Simulation summary

- Li₆PS₅Cl argyrodite: sX-LDA calculated band gap 2.98 eV [expt.: band gap 3.88 eV (powder, UV-vis diffuse reflectance)]
- InSc₃Ag₂ (No. 123): LDA (VWN) density of states within about 0.2 eV of the Fermi level 0.932 states/eV per atom
- ordered Ta₀.₅Nb₀.₅Rh (No. 123): r²SCAN reflectance (450 nm) 60 %, reflectance (550 nm) 63 %, reflectance (633 nm) 57 %, reflectance (650 nm) 56 %
- RbCuSe₄ (No. 19): r2SCAN+rVV10 mean electron effective mass 0.74 electron masses